Calculated properties

| formula | space group | case | method | remark | result | expt. |
|---|---|---|---|---|---|---|
| C$_4$H$_8$N$_2$NiO$_6$ | P2$_1$/c | - | HSE | - | theoretical E$_g$^dir 5.70 eV | - |
| zinc blende InSb | - | r2SCAN+rVV10 optimized structure | LC-ωPBE | - | theoretical E$_g$^dir 4.41 eV | band gap 0.17 eV (298 K) |
| orthorhombic perovskite HfSrO$_3$ | Pnma | geometry optimized with r2SCAN | G₀W₀@r2SCAN | - | theoretical E$_g$^dir 6.65 eV | HfSrO3 (Pnma): band gap 6.1 eV (film, spectroscopic ellipsometry) |
| Ca$_3$SbTe | Cmce | - | HSE | - | theoretical E$_g$^dir 0.72 eV; theoretical band-gap energy (incl. SOC) 0.55 eV; theoretical minimum direct band gap with spin-orbit coupling 0.72 eV | - |
| WTbN$_3$ | Iba2 | - | HSE | 4f levels left out | theoretical E$_g$^dir 2.25 eV | - |
| GaBa$_2$AsTe$_5$ | Cmc2$_1$ | - | HSE | - | theoretical E$_g$^dir 1.46 eV; theoretical band-gap energy (incl. SOC) 1.15 eV; theoretical minimum direct band gap with spin-orbit coupling 1.20 eV | - |
| MoYRa$_2$O$_6$ | Immm | - | HSE | - | theoretical E$_g$^dir 1.03 eV | - |
| Sr3Co2RuO9 | P1 | - | HSE | - | theoretical E$_g$^dir 0.93 eV | - |
| Na3Sc2TiTe6 | C2/m | - | HSE | - | theoretical E$_g$^dir 1.27 eV; theoretical band-gap energy (incl. SOC) 1.08 eV | - |
| NpLu$_6$O$_{12}$ | R$\bar{3}$ | - | HSE | - | theoretical E$_g$^dir 3.76 eV | - |
| wurtzite AgI | - | r2SCAN+rVV10 optimized structure | PBE0 | - | theoretical E$_g$^dir 3.19 eV | band gap 2.8 eV |
| Nb$_4$O$_5$ | P4$_2$/nmc | - | r²SCAN | - | theoretical E$_g$^dir 0.39 eV; theoretical band-gap energy (incl. SOC) 0.30 eV | - |
| C$_3$H$_{12}$CuN$_2$O$_9$S | P$\bar{1}$ | - | HSE | - | theoretical E$_g$^dir 4.31 eV | - |
| KN$_2$H$_6$Cl | C2/c | - | HSE | - | theoretical E$_g$^dir 6.04 eV; theoretical band-gap energy (incl. SOC) 5.99 eV | - |
| TiNaSbO$_5$ | C2/c | - | r²SCAN | - | theoretical E$_g$^dir 3.34 eV; theoretical band-gap energy (incl. SOC) 3.33 eV | - |
| CaNiP2O7 | No. 14 | - | r2SCAN+U | - | theoretical E$_g$^dir 3.85 eV | - |
| AcO$_4$N | P$\bar{6}$2c | - | HSE | - | theoretical E$_g$^dir 2.83 eV; theoretical band-gap energy (incl. SOC) 2.43 eV | - |
| GeSe | R3m | - | HSE | - | theoretical E$_g$^dir 0.86 eV; theoretical band-gap energy (incl. SOC) 0.54 eV | GeSe (Pnma): smallest direct gap 1.15 eV (single crystal, room-temperature absorption); GeSe (orthorhombic, Pnma): band gap 1.16 eV |
| ThO$_2$ | Fm$\bar{3}$m | geometry optimized with r2SCAN | r2SCAN0 | - | theoretical E$_g$^dir 7.27 eV | band gap 5.4 eV (fluorite (cubic), single crystal, spectroscopic ellipsometry) |
| PaGaTl$_2$Cl$_8$ | P2/m | - | HSE | - | theoretical E$_g$^dir 1.97 eV; theoretical band-gap energy (incl. SOC) 1.77 eV; theoretical minimum direct band gap with spin-orbit coupling 1.80 eV | - |
| CrAgSrSe$_3$ | P2$_1$/m | - | HSE | - | theoretical E$_g$^dir 1.01 eV | - |
| CeS$_2$H$_2$Br | P2$_1$/m | - | HSE | - | theoretical E$_g$^dir 3.57 eV | - |
| Bi$_2$LuNaCs$_2$ | Ibam | - | HSE | - | theoretical E$_g$^dir 1.74 eV; theoretical band-gap energy (incl. SOC) 1.13 eV; theoretical minimum direct band gap with spin-orbit coupling 1.42 eV | - |
| Zn$_2$GeS$_4$ | I$\bar{4}$ | - | HSEsol | - | theoretical E$_g$^dir 3.11 eV; theoretical band-gap energy (incl. SOC) 3.08 eV; ρ 3.90 g cm⁻³; formation energy with respect to competing phases 19 meV/atom | - |
| NpIn$_2$TlI$_6$ | R3 | - | HSE | - | theoretical E$_g$^dir 3.04 eV | - |
| Bi$_2$CaO$_5$ | Pbca | - | HSE | - | theoretical E$_g$^dir 1.72 eV | - |
| Nb$_2$K$_3$AsSe$_{11}$ | Cc | - | PBE0 | - | theoretical E$_g$^dir 2.75 eV | - |
| Sr$_4$SiAs$_4$ | P$\bar{4}$3n | - | HSE | - | theoretical E$_g$^dir 1.73 eV | - |
| RhGaMgO$_4$ | P4$_1$22 | - | HSE | - | theoretical E$_g$^dir 3.73 eV; theoretical band-gap energy (incl. SOC) 3.72 eV | - |
| PbInBa$_2$P | P2$_1$/m | - | HSE | - | theoretical E$_g$^dir 0.55 eV; theoretical band-gap energy (incl. SOC) 0.13 eV; theoretical minimum direct band gap with spin-orbit coupling 0.56 eV | - |
| Sr$_3$B$_2$O$_6$ | R$\bar{3}$c | - | GW (G₀W₀@r2SCAN) | - | theoretical E$_g$^dir 7.41 eV; QP renormalization factor Z$_{VBM}$ 0.80; quasiparticle renormalization factor Z at the CBM 0.87; theoretical band-gap energy (incl. SOC) 7.38 eV; theoretical minimum direct band gap with spin-orbit coupling 7.41 eV | - |
| NiSrF$_4$ | P2$_1$/c | - | HSE | - | theoretical E$_g$^dir 6.37 eV | - |